Simulation summary

Cr2ScRbO8 (Pnma) | HSE06 hybrid DFT | theoretical smallest direct band-gap energy Eg,dir: 4.06 eV | theoretical electronic band gap Eg with SOC included: 4.00 eV
Y3Ba4F17 (P1) | HSE06 hybrid DFT | theoretical smallest direct band-gap energy Eg,dir: 8.97 eV | theoretical electronic band gap Eg with SOC included: 8.96 eV
NaZn(SO4)F (C2/c) | GW (G₀W₀@r2SCAN) | theoretical smallest direct band-gap energy Eg,dir: 8.45 eV | spectral weight of the quasiparticle peak at the VBM: 0.81 | Z factor at the conduction band edge: 0.87 | theoretical electronic band gap Eg with SOC included: 8.26 eV | theoretical minimum direct band gap with spin-orbit coupling: 8.45 eV
V3Ni3Li4Sb2O16 (Cm) | r2SCAN+U | theoretical smallest direct band-gap energy Eg,dir: 1.04 eV | theoretical electronic band gap Eg with SOC included: 0.36 eV
CNS3BrAsF6 (P-1) | HSE06 hybrid DFT | theoretical smallest direct band-gap energy Eg,dir: 1.57 eV | theoretical electronic band gap Eg with SOC included: 1.44 eV
VFr2TeSe2 (C2/m) | HSE06 hybrid DFT | theoretical smallest direct band-gap energy Eg,dir: 2.03 eV | theoretical electronic band gap Eg with SOC included: 2.00 eV
ZrMgSr2S5 (Cmc21) | r2SCAN meta-GGA | theoretical smallest direct band-gap energy Eg,dir: 1.61 eV
NiSm6Br10 (P-1) | HSE06 hybrid DFT (remark: 4f levels left out) | theoretical smallest direct band-gap energy Eg,dir: 0.70 eV
Zn6Ga10Ge9N26 (P3) | HSE06 hybrid DFT | theoretical smallest direct band-gap energy Eg,dir: 2.94 eV
CuRb2Br4 (P4/mmm) | HSE06 hybrid DFT | theoretical smallest direct band-gap energy Eg,dir: 2.27 eV
GdNaFr2Cl6 (Fm-3m) | HSE06 hybrid DFT | theoretical smallest direct band-gap energy Eg,dir: 6.33 eV | theoretical electronic band gap Eg with SOC included: 6.16 eV
Ge3F8 (P21/c) | HSE06 hybrid DFT | theoretical smallest direct band-gap energy Eg,dir: 5.89 eV | theoretical electronic band gap Eg with SOC included: 5.87 eV
C8H14ClNO (P21) | HSE06 hybrid DFT | theoretical smallest direct band-gap energy Eg,dir: 5.06 eV | theoretical electronic band gap Eg with SOC included: 5.06 eV
LaKO2 (P63/mmc) | r2SCAN meta-GGA | theoretical smallest direct band-gap energy Eg,dir: 4.29 eV
ZrAg2F6 (P21/c) | HSE06 hybrid DFT | theoretical smallest direct band-gap energy Eg,dir: 4.53 eV | theoretical electronic band gap Eg with SOC included: 4.40 eV
spinel zinc cobaltite | HSE06 hybrid DFT | theoretical smallest direct band-gap energy Eg,dir: 4.04 eV; vs observed: ZnCo2O4 (Fd-3m): optical gap = 2.26 eV (film, optical transmission)
Cu2CeTlF8 (I422) | HSE06 hybrid DFT | theoretical smallest direct band-gap energy Eg,dir: 1.92 eV
SOF2 (P21/c) | r2SCAN+rVV10 | theoretical smallest direct band-gap energy Eg,dir: 5.66 eV
PuLi2Na3O6 (C2/m) | HSE06 hybrid DFT | theoretical smallest direct band-gap energy Eg,dir: 3.44 eV
double perovskite MnNiTb2O6 | r2SCAN+U (remark: 4f levels left out) | theoretical smallest direct band-gap energy Eg,dir: 2.34 eV | theoretical electronic band gap Eg with SOC included: 2.08 eV
Ruddlesden-Popper Sr2TiO4 (I4/mmm), on the r2SCAN structure | PBEsol-1/2 | theoretical smallest direct band-gap energy Eg,dir: 3.58 eV
CuYSrSeS2 (Cmcm) | HSE06 hybrid DFT | theoretical smallest direct band-gap energy Eg,dir: 2.27 eV | theoretical electronic band gap Eg with SOC included: 2.10 eV
Rb2AuI4 (P4/mmm) | HSE06 hybrid DFT | theoretical smallest direct band-gap energy Eg,dir: 1.04 eV
C10H6CaN4O4 (I41/amd) | r2SCAN+rVV10 | theoretical smallest direct band-gap energy Eg,dir: 3.35 eV